{"formula": "ZrSi2O6", "sg": "P-31m", "xc": "DFT (r2SCAN)", "softest optical mode frequency at q = 0 (negative if unstable) [cm-1]": 208.9, "directionally averaged linear coefficient of thermal expansion (CTE) at 300 K [×10⁻⁶ K⁻¹]": 3.638, "CTE perpendicular to c at 300 K [×10⁻⁶ K⁻¹]": 3.583, "αc at 300 K [×10⁻⁶ K⁻¹]": 3.748, "Grüneisen parameter at 300 K": 1.054, "heat capacity at 300 K under constant pressure [J/(mol K)]": 141.57}
{"formula": "Ga2SbBi", "sg": "I-42d", "xc": "DFT (r2SCAN)", "softest optical mode frequency at q = 0 (negative if unstable) [cm-1]": 45.68, "directionally averaged linear coefficient of thermal expansion (CTE) at 300 K [×10⁻⁶ K⁻¹]": 6.561, "Grüneisen parameter at 300 K": 0.719, "heat capacity at 300 K under constant pressure [J/(mol K)]": 96.20, "S(298.15 K) [J/(mol K)]": 164.52}
{"formula": "pyrite-type RuS2", "sg": "Pa-3", "case": "at 3 GPa", "xc": "DFT-PBEsol", "softest optical mode frequency at q = 0 (negative if unstable) [cm-1]": 182.0, "directionally averaged linear coefficient of thermal expansion (CTE) at 300 K [×10⁻⁶ K⁻¹]": 5.424, "Grüneisen parameter at 300 K": 1.453, "heat capacity at 300 K under constant pressure [J/(mol K)]": 61.62, "S(298.15 K) [J/(mol K)]": 54.45, "experiment": "RuS2 (Pa-3) at ambient pressure: heat capacity 60.81 J/(mol K) (powder, 298.15 K, adiabatic calorimetry); RuS2 (cubic, Pa-3) at ambient pressure: standard entropy 48 J/(mol K) (298 K)"}
{"formula": "BSi2Bi", "sg": "I-42d", "xc": "DFT-PBEsol", "softest optical mode frequency at q = 0 (negative if unstable) [cm-1]": 76.50, "directionally averaged linear coefficient of thermal expansion (CTE) at 300 K [×10⁻⁶ K⁻¹]": 3.836, "Grüneisen parameter at 300 K": 0.583, "heat capacity at 300 K under constant pressure [J/(mol K)]": 80.72, "S(298.15 K) [J/(mol K)]": 98.72}
{"formula": "PdAg", "sg": "P-6m2", "xc": "PET-OMAD-S (machine-learned potential)", "softest optical mode frequency at q = 0 (negative if unstable) [cm-1]": 84.32, "directionally averaged linear coefficient of thermal expansion (CTE) at 300 K [×10⁻⁶ K⁻¹]": 16.01, "CTE perpendicular to c at 300 K [×10⁻⁶ K⁻¹]": 15.07, "αc at 300 K [×10⁻⁶ K⁻¹]": 17.90, "Grüneisen parameter at 300 K": 2.809, "heat capacity at 300 K under constant pressure [J/(mol K)]": 50.02}
{"formula": "BaMg2As2", "sg": "I4/mmm", "xc": "DFT (r2SCAN)", "softest optical mode frequency at q = 0 (negative if unstable) [cm-1]": 51.17, "directionally averaged linear coefficient of thermal expansion (CTE) at 300 K [×10⁻⁶ K⁻¹]": 17.02, "CTE perpendicular to c at 300 K [×10⁻⁶ K⁻¹]": 15.71, "αc at 300 K [×10⁻⁶ K⁻¹]": 19.64, "Grüneisen parameter at 300 K": 1.514, "heat capacity at 300 K under constant pressure [J/(mol K)]": 119.30}
{"formula": "Mg2FeH6", "sg": "Fm-3m", "case": "P = 5 GPa", "xc": "DFT-PBEsol", "softest optical mode frequency at q = 0 (negative if unstable) [cm-1]": 248.2, "directionally averaged linear coefficient of thermal expansion (CTE) at 300 K [×10⁻⁶ K⁻¹]": 13.01, "Grüneisen parameter at 300 K": 1.483, "heat capacity at 300 K under constant pressure [J/(mol K)]": 100.89, "S(298.15 K) [J/(mol K)]": 80.640, "experiment": "Mg2FeH6 (Fm-3m) at ambient pressure: linear thermal expansion coefficient 19.5 10⁻⁶/K (powder, 295 K, high-temperature X-ray diffraction)"}
{"formula": "TaTiC2", "sg": "Pmmn", "xc": "PET-OMAD-S (machine-learned potential)", "softest optical mode frequency at q = 0 (negative if unstable) [cm-1]": 125.8, "directionally averaged linear coefficient of thermal expansion (CTE) at 300 K [×10⁻⁶ K⁻¹]": 6.488, "Grüneisen parameter at 300 K": 1.825, "heat capacity at 300 K under constant pressure [J/(mol K)]": 71.80, "S(298.15 K) [J/(mol K)]": 67.00}
{"formula": "trigonal BaSi2", "case": "P = 2 GPa", "xc": "DFT (r2SCAN)", "softest optical mode frequency at q = 0 (negative if unstable) [cm-1]": 146.6, "directionally averaged linear coefficient of thermal expansion (CTE) at 300 K [×10⁻⁶ K⁻¹]": 8.698, "CTE perpendicular to c at 300 K [×10⁻⁶ K⁻¹]": 8.648, "αc at 300 K [×10⁻⁶ K⁻¹]": 8.798, "Grüneisen parameter at 300 K": 1.071, "heat capacity at 300 K under constant pressure [J/(mol K)]": 68.88, "experiment": "BaSi2 (Pnma) at ambient pressure: linear thermal expansion coefficient 8.2 10⁻⁶/K (293 to 923 K)"}
{"formula": "ordered Zr0.5Ti0.5SiO4", "sg": "Immm", "xc": "DFT (r2SCAN)", "softest optical mode frequency at q = 0 (negative if unstable) [cm-1]": 47.98, "directionally averaged linear coefficient of thermal expansion (CTE) at 300 K [×10⁻⁶ K⁻¹]": 4.878, "Grüneisen parameter at 300 K": 1.305, "heat capacity at 300 K under constant pressure [J/(mol K)]": 102.12, "S(298.15 K) [J/(mol K)]": 79.80}
{"formula": "ZrAu2", "sg": "I4/mmm", "xc": "DFT-PBEsol", "softest optical mode frequency at q = 0 (negative if unstable) [cm-1]": 106.5, "directionally averaged linear coefficient of thermal expansion (CTE) at 300 K [×10⁻⁶ K⁻¹]": 10.22, "CTE perpendicular to c at 300 K [×10⁻⁶ K⁻¹]": 10.77, "αc at 300 K [×10⁻⁶ K⁻¹]": 9.138, "Grüneisen parameter at 300 K": 2.287, "heat capacity at 300 K under constant pressure [J/(mol K)]": 75.21}
{"formula": "Al2O3", "sg": "R-3", "xc": "DFT-PBEsol", "softest optical mode frequency at q = 0 (negative if unstable) [cm-1]": 277.3, "directionally averaged linear coefficient of thermal expansion (CTE) at 300 K [×10⁻⁶ K⁻¹]": 5.503, "CTE perpendicular to c at 300 K [×10⁻⁶ K⁻¹]": 5.657, "αc at 300 K [×10⁻⁶ K⁻¹]": 5.197, "Grüneisen parameter at 300 K": 1.081, "heat capacity at 300 K under constant pressure [J/(mol K)]": 81.20, "experiment": "Al2O3 (corundum, R-3c): linear thermal expansion coefficient 8.3 10⁻⁶/K (in the basal plane); Al2O3 (phase not stated): linear thermal expansion coefficient 8.3 10⁻⁶/K (reinforcement), Grüneisen parameter 1.27, heat capacity 77.5 J/(mol K) (298 K); Al2O3 (sapphire, R-3c): linear thermal expansion coefficient 8.6 10⁻⁶/K (single crystal, along c, high-temperature XRD)"}
{"formula": "Ti2HfCN2", "sg": "I4/mmm", "xc": "PET-OMAD-S (machine-learned potential)", "softest optical mode frequency at q = 0 (negative if unstable) [cm-1]": 172.3, "directionally averaged linear coefficient of thermal expansion (CTE) at 300 K [×10⁻⁶ K⁻¹]": 6.930, "Grüneisen parameter at 300 K": 1.772, "heat capacity at 300 K under constant pressure [J/(mol K)]": 113.64, "S(298.15 K) [J/(mol K)]": 105.66}
{"formula": "ordered Sn0.1Si0.9", "sg": "I-4", "xc": "PET-OMAD-S (machine-learned potential)", "softest optical mode frequency at q = 0 (negative if unstable) [cm-1]": 111.7, "directionally averaged linear coefficient of thermal expansion (CTE) at 300 K [×10⁻⁶ K⁻¹]": 2.347, "Grüneisen parameter at 300 K": 0.353, "heat capacity at 300 K under constant pressure [J/(mol K)]": 20.63, "S(298.15 K) [J/(mol K)]": 22.63}
{"formula": "CuCNSe", "sg": "R3m", "xc": "DFT (r2SCAN)", "softest optical mode frequency at q = 0 (negative if unstable) [cm-1]": 111.9, "directionally averaged linear coefficient of thermal expansion (CTE) at 300 K [×10⁻⁶ K⁻¹]": 10.06, "CTE perpendicular to c at 300 K [×10⁻⁶ K⁻¹]": 18.89, "αc at 300 K [×10⁻⁶ K⁻¹]": -7.592, "Grüneisen parameter at 300 K": 0.683, "heat capacity at 300 K under constant pressure [J/(mol K)]": 81.64}
{"formula": "PbSi4C5", "sg": "I-4", "xc": "PET-OMAD-S (machine-learned potential)", "softest optical mode frequency at q = 0 (negative if unstable) [cm-1]": 173.0, "directionally averaged linear coefficient of thermal expansion (CTE) at 300 K [×10⁻⁶ K⁻¹]": 3.372, "Grüneisen parameter at 300 K": 0.870, "heat capacity at 300 K under constant pressure [J/(mol K)]": 151.9, "S(298.15 K) [J/(mol K)]": 120.6}
{"formula": "TaPtGa", "sg": "F-43m", "xc": "DFT (r2SCAN)", "softest optical mode frequency at q = 0 (negative if unstable) [cm-1]": 172.3, "directionally averaged linear coefficient of thermal expansion (CTE) at 300 K [×10⁻⁶ K⁻¹]": 5.874, "Grüneisen parameter at 300 K": 1.587, "heat capacity at 300 K under constant pressure [J/(mol K)]": 71.61, "S(298.15 K) [J/(mol K)]": 100.92}
{"formula": "CaBe2P2", "sg": "P-3m1", "xc": "DFT (r2SCAN)", "softest optical mode frequency at q = 0 (negative if unstable) [cm-1]": 153.2, "directionally averaged linear coefficient of thermal expansion (CTE) at 300 K [×10⁻⁶ K⁻¹]": 9.927, "CTE perpendicular to c at 300 K [×10⁻⁶ K⁻¹]": 9.684, "αc at 300 K [×10⁻⁶ K⁻¹]": 10.41, "Grüneisen parameter at 300 K": 1.218, "heat capacity at 300 K under constant pressure [J/(mol K)]": 102.25}
{"formula": "Zr2TiNi", "sg": "P4/mmm", "xc": "DFT (r2SCAN)", "softest optical mode frequency at q = 0 (negative if unstable) [cm-1]": 111.7, "directionally averaged linear coefficient of thermal expansion (CTE) at 300 K [×10⁻⁶ K⁻¹]": 11.91, "Grüneisen parameter at 300 K": 1.885, "heat capacity at 300 K under constant pressure [J/(mol K)]": 100.68, "S(298.15 K) [J/(mol K)]": 153.96}
{"formula": "Hf3N4", "sg": "C2/m", "xc": "PET-OMAD-S (machine-learned potential)", "softest optical mode frequency at q = 0 (negative if unstable) [cm-1]": 91.86, "directionally averaged linear coefficient of thermal expansion (CTE) at 300 K [×10⁻⁶ K⁻¹]": 5.872, "Grüneisen parameter at 300 K": 1.459, "heat capacity at 300 K under constant pressure [J/(mol K)]": 132.93, "S(298.15 K) [J/(mol K)]": 143.15}
{"formula": "Ir3Si", "sg": "I4/mcm", "xc": "DFT (r2SCAN)", "softest optical mode frequency at q = 0 (negative if unstable) [cm-1]": 47.80, "directionally averaged linear coefficient of thermal expansion (CTE) at 300 K [×10⁻⁶ K⁻¹]": 7.041, "Grüneisen parameter at 300 K": 2.442, "heat capacity at 300 K under constant pressure [J/(mol K)]": 95.00, "S(298.15 K) [J/(mol K)]": 127.80}
{"formula": "HfLuB4", "sg": "Pmmm", "xc": "DFT-PBEsol", "softest optical mode frequency at q = 0 (negative if unstable) [cm-1]": 158.6, "directionally averaged linear coefficient of thermal expansion (CTE) at 300 K [×10⁻⁶ K⁻¹]": 5.265, "Grüneisen parameter at 300 K": 1.308, "heat capacity at 300 K under constant pressure [J/(mol K)]": 101.22, "S(298.15 K) [J/(mol K)]": 90.48}
{"formula": "La2O2Te", "sg": "I4/mmm", "xc": "DFT-PBEsol", "softest optical mode frequency at q = 0 (negative if unstable) [cm-1]": 76.38, "directionally averaged linear coefficient of thermal expansion (CTE) at 300 K [×10⁻⁶ K⁻¹]": 11.12, "CTE perpendicular to c at 300 K [×10⁻⁶ K⁻¹]": 11.05, "αc at 300 K [×10⁻⁶ K⁻¹]": 11.25, "Grüneisen parameter at 300 K": 1.416, "heat capacity at 300 K under constant pressure [J/(mol K)]": 112.60}
{"formula": "RhAl3", "sg": "Pm-3n", "xc": "PET-OMAD-S (machine-learned potential)", "softest optical mode frequency at q = 0 (negative if unstable) [cm-1]": 134.0, "directionally averaged linear coefficient of thermal expansion (CTE) at 300 K [×10⁻⁶ K⁻¹]": 13.95, "Grüneisen parameter at 300 K": 2.196, "heat capacity at 300 K under constant pressure [J/(mol K)]": 91.44, "S(298.15 K) [J/(mol K)]": 110.00}
{"formula": "ScNbO4", "sg": "C2/m", "xc": "DFT (r2SCAN)", "softest optical mode frequency at q = 0 (negative if unstable) [cm-1]": 82.38, "directionally averaged linear coefficient of thermal expansion (CTE) at 300 K [×10⁻⁶ K⁻¹]": 2.393, "Grüneisen parameter at 300 K": 0.526, "heat capacity at 300 K under constant pressure [J/(mol K)]": 112.50, "S(298.15 K) [J/(mol K)]": 108.48}
{"formula": "MgYPd2", "sg": "Fm-3m", "xc": "DFT-PBEsol", "softest optical mode frequency at q = 0 (negative if unstable) [cm-1]": 86.69, "directionally averaged linear coefficient of thermal expansion (CTE) at 300 K [×10⁻⁶ K⁻¹]": 14.66, "Grüneisen parameter at 300 K": 2.003, "heat capacity at 300 K under constant pressure [J/(mol K)]": 99.72, "S(298.15 K) [J/(mol K)]": 161.84}
{"formula": "LaGe", "sg": "Pnma", "xc": "PET-OMAD-S (machine-learned potential)", "softest optical mode frequency at q = 0 (negative if unstable) [cm-1]": 69.12, "directionally averaged linear coefficient of thermal expansion (CTE) at 300 K [×10⁻⁶ K⁻¹]": 16.48, "Grüneisen parameter at 300 K": 1.936, "heat capacity at 300 K under constant pressure [J/(mol K)]": 50.10, "S(298.15 K) [J/(mol K)]": 85.84}
{"formula": "MoAs", "sg": "P-6m2", "xc": "DFT (r2SCAN)", "softest optical mode frequency at q = 0 (negative if unstable) [cm-1]": 286.4, "directionally averaged linear coefficient of thermal expansion (CTE) at 300 K [×10⁻⁶ K⁻¹]": 6.268, "CTE perpendicular to c at 300 K [×10⁻⁶ K⁻¹]": 6.070, "αc at 300 K [×10⁻⁶ K⁻¹]": 6.663, "Grüneisen parameter at 300 K": 1.522, "heat capacity at 300 K under constant pressure [J/(mol K)]": 46.54}
{"formula": "TiV2Mo", "sg": "Fm-3m", "xc": "DFT (r2SCAN)", "softest optical mode frequency at q = 0 (negative if unstable) [cm-1]": 160.2, "directionally averaged linear coefficient of thermal expansion (CTE) at 300 K [×10⁻⁶ K⁻¹]": 7.989, "Grüneisen parameter at 300 K": 1.611, "heat capacity at 300 K under constant pressure [J/(mol K)]": 99.12, "S(298.15 K) [J/(mol K)]": 127.28}
{"formula": "ordered Sn0.2Si0.8C", "sg": "Imm2", "xc": "DFT (r2SCAN)", "softest optical mode frequency at q = 0 (negative if unstable) [cm-1]": 158.3, "directionally averaged linear coefficient of thermal expansion (CTE) at 300 K [×10⁻⁶ K⁻¹]": 2.622, "Grüneisen parameter at 300 K": 0.760, "heat capacity at 300 K under constant pressure [J/(mol K)]": 29.02, "S(298.15 K) [J/(mol K)]": 21.16}
{"formula": "chalcopyrite MgSiP2", "xc": "DFT-PBEsol", "softest optical mode frequency at q = 0 (negative if unstable) [cm-1]": 114.7, "directionally averaged linear coefficient of thermal expansion (CTE) at 300 K [×10⁻⁶ K⁻¹]": 1.674, "Grüneisen parameter at 300 K": 0.222, "heat capacity at 300 K under constant pressure [J/(mol K)]": 83.44, "S(298.15 K) [J/(mol K)]": 92.00}
{"formula": "GeSi4C5", "sg": "I-4", "xc": "PET-OMAD-S (machine-learned potential)", "softest optical mode frequency at q = 0 (negative if unstable) [cm-1]": 272.5, "directionally averaged linear coefficient of thermal expansion (CTE) at 300 K [×10⁻⁶ K⁻¹]": 2.659, "Grüneisen parameter at 300 K": 0.735, "heat capacity at 300 K under constant pressure [J/(mol K)]": 143.3, "S(298.15 K) [J/(mol K)]": 97.78}